{"formula": "ZrC (cubic, Fm-3m, 8 atoms per cell)", "source": "experimental", "cell volume V [Å³]": 103.7}
{"formula": "C8H6BrN3O2 (P-1, 40 atoms per cell, 298 K, diffraction)", "source": "experimental", "cell volume V [Å³]": 450.7}
{"formula": "CdH12C6S4N2 (Pccn, Z = 4, 296 K, diffraction)", "source": "experimental", "cell volume V [Å³]": 1179}
{"formula": "FeH16C4N2Cl4 (Pbca, 108 atoms per cell, 150 K, diffraction)", "source": "experimental", "cell volume V [Å³]": 1141}
{"formula": "ZnPH7C2NO3 (P21/c, Z = 4, 293 K, diffraction)", "source": "experimental", "cell volume V [Å³]": 561.5}
{"formula": "InSe (P63/mmc, Z = 4, powder, X-ray diffraction)", "source": "experimental", "cell volume V [Å³]": 230.3}
{"formula": "PtSbS (ullmannite-type cubic, P213, Z = 4, 300 K, powder X-ray diffraction)", "source": "experimental", "cell volume V [Å³]": 235.3}
{"formula": "LaPd (Cmcm, Z = 4, Guinier powder diffraction)", "source": "experimental", "cell volume V [Å³]": 203.1}
{"formula": "CoSn (B35, P6/mmm, 6 atoms per cell)", "source": "experimental", "cell volume V [Å³]": 102.2}
{"formula": "SnF2 (P212121, Z = 4, powder, diffraction)", "source": "experimental", "cell volume V [Å³]": 217.4}
{"formula": "CuAsSe (Pbcn, Z = 24, diffraction)", "source": "experimental", "cell volume V [Å³]": 1533}
{"formula": "InN (zincblende, F-43m, 8 atoms per cell)", "source": "experimental", "cell volume V [Å³]": 123.1}
{"formula": "Cs2SiAs2 (Ibam, 20 atoms per cell, diffraction)", "source": "experimental", "cell volume V [Å³]": 701.1}
{"formula": "HoHO (F-43m, Z = 4, powder diffraction)", "source": "experimental", "cell volume V [Å³]": 146.8}
{"formula": "K3SbS4 (Cmc21, 32 atoms per cell, diffraction)", "source": "experimental", "cell volume V [Å³]": 931.8}
{"formula": "Al (Fm-3m, 4 atoms per cell, diffraction)", "source": "experimental", "cell volume V [Å³]": 66.41}
{"formula": "Na3InSb2 (P21/c, Z = 8, diffraction)", "source": "experimental", "cell volume V [Å³]": 1362}
{"formula": "NaBrO3 (P213, Z = 4, gamma-irradiated to 5.11 Mrad, X-ray symmetric focusing camera)", "source": "experimental", "cell volume V [Å³]": 301.8}
{"formula": "OsB (WC type, P-6m2, 2 atoms per cell)", "source": "experimental", "cell volume V [Å³]": 20.57}
{"formula": "Ca3CrN3 (Cmcm, 28 atoms per cell, diffraction)", "source": "experimental", "cell volume V [Å³]": 440}
{"formula": "TiPd3 (P63/mmc, 16 atoms per cell)", "source": "experimental", "cell volume V [Å³]": 233.9}
{"formula": "BaMgGe (anti-PbFCl type, P4/nmm, Z = 2)", "source": "experimental", "cell volume V [Å³]": 170.5}
{"formula": "BiPt (P63/mmc, Z = 2, diffraction)", "source": "experimental", "cell volume V [Å³]": 88.52}
{"formula": "CdHgC4Se4N4 (I-4, Z = 2, 291 K, diffraction)", "source": "experimental", "cell volume V [Å³]": 612.4}
{"formula": "KCl (Fm-3m, 8 atoms per cell, 298 K)", "source": "experimental", "cell volume V [Å³]": 248.9}
{"formula": "InP3 (R-3m, hexagonal axes, Z = 6, X-ray diffraction)", "source": "experimental", "cell volume V [Å³]": 475}
{"formula": "YbPt3 (Pm-3m, 4 atoms per cell, diffraction)", "source": "experimental", "cell volume V [Å³]": 65.55}
{"formula": "MnCrF5 (C2/c, Z = 4, diffraction)", "source": "experimental", "cell volume V [Å³]": 360}
{"formula": "Nb2Bi2PbO9 (Cmc21, Z = 4, diffraction)", "source": "experimental", "cell volume V [Å³]": 771.8}
{"formula": "K2V3O8 (fresnoite, P4bm, Z = 2, 300 K)", "source": "experimental", "cell volume V [Å³]": 410.3}
{"formula": "C7H5NO4 (P-1, Z = 2, 20 K, diffraction)", "source": "experimental", "cell volume V [Å³]": 337.1}
{"formula": "FeSi (cubic B20 (FeSi type), P213, 8 atoms per cell, powder X-ray diffraction with Rietveld refinement)", "source": "experimental", "cell volume V [Å³]": 90.38}